First-principles data

* KYCrCl6 (space group C2/c): r²SCAN+U+rVV10 atomic volume 28.7 Å³ per atom
* Ba9Ge4O (space group I4/m): DFT (r2SCAN) electron effective mass m* 0.34 m_e
* Zn3S2Te (space group I-4m2): r²SCAN-L atomic volume 22.4 Å³ per atom
* ordered AuAlSe0.5S1.5 (space group Pm): HSE06+D3 calculated band-gap energy 2.40 eV
* HfMnRhPt (space group I-4m2): DFT (r2SCAN) DOS at EF with SOC 0.44 per eV per atom, cohesive energy including spin-orbit coupling 5.77 eV per atom
* VGaF6 (space group R-3): CHGNet 0.3.0 (machine-learned potential) lowest optical-branch frequency at the BZ center (negative for an imaginary mode) 104.6 1/cm
* zinc-blende BeS (space group F-43m), (110) surface: DFT (r2SCAN) surface ionization energy 6.74 eV
* GaAl2VO6 (space group R3): r²SCAN+U maximum spin moment within an atomic sphere 1.53 μ_B
* CoB (space group Pnma), +1.5% isotropic strain within the (100) plane: DFT (r2SCAN) a-axis length 5.040 Å, b-axis length 3.090 Å, c 3.944 Å, density 7.542 g/cm³, nearest-neighbor distance averaged over all atoms 1.960 Å, shortest center-to-vertex distance in the B coordination polyhedron 1.862 Å [experiment: CoB (Pnma): a = 5.247, b = 3.045, c = 3.954 Å (Guinier powder XRD, on the paper's own axes); unstrained CoB (Pnma): density = 7.25 g/cm³ (291 K)]
* CrTiSi3C5 (space group P3m1), +0.5% isotropic strain within the (0001) plane: DFT-PBEsol lowest optical-branch frequency at the BZ center (negative for an imaginary mode) 83.78 1/cm
* MnHg3Se4 (space group P-43m), -0.5% isotropic strain within the (111) plane: DFT-PBEsol net magnetic moment μ 0.62 μB per atom
* HfCu6Al (space group Pmm2): DFT (r2SCAN) bulk modulus K 151 GPa